Computed values

Q: What does r²SCAN give for Y2Cr3Si4 [P21/c]?
A: The V/N is 16.8 Å^3/atom.

Q: What does r²SCAN+rVV10 give for CuBa$_8$N$_2$ [C2/m, #12]?
A: The V/N is 50.7 Å^3/atom.

Q: What does r²SCAN+rVV10 give for BaAs$_3$ [P2$_1$/c, #14]?
A: The V/N is 28.5 Å^3/atom.

Q: What does HSE give for NbCu7 [Fm-3m] (remark: doubtful)?
A: The V/N is 13.2 Å^3/atom.

Q: What does MACE-MPA-0+D3(BJ) (machine-learned potential) give for InGaTe3 [P21/m]?
A: The V/N is 32.6 Å^3/atom.

Q: What does r²SCAN give for CaCN$_2$ [R-3m, #166]?
A: The V/N is 14.5 Å^3/atom.
When it is measured, the volume is 14.54 Å³/atom (diffraction).

Task: estimate the r²SCAN result for Ir$_4$MnSc [F-43m, #216] (remark: not the ground state).
Answer: V/N 16.4 Å^3/atom

Task: estimate the r²SCAN+U result for NaNiCo2F8 [Cmmm].
Answer: V/N 11.7 Å^3/atom

Q: What does r²SCAN give for Rh$_6$YGe$_3$Si [P-6m2, #187]?
A: The V/N is 15.1 Å^3/atom.

Task: estimate the r²SCAN+rVV10 result for YAuSnTe3 [Cmcm].
Answer: V/N 28.7 Å^3/atom

Q: What does r²SCAN+rVV10 give for C$_7$H$_{18}$N$_2$O$_6$ [P2$_1$, #4]?
A: The V/N is 8.2 Å^3/atom.

Task: estimate the r²SCAN+U result for pseudobrookite-type Ti$_2$CoO$_5$.
Answer: V/N 11.5 Å^3/atom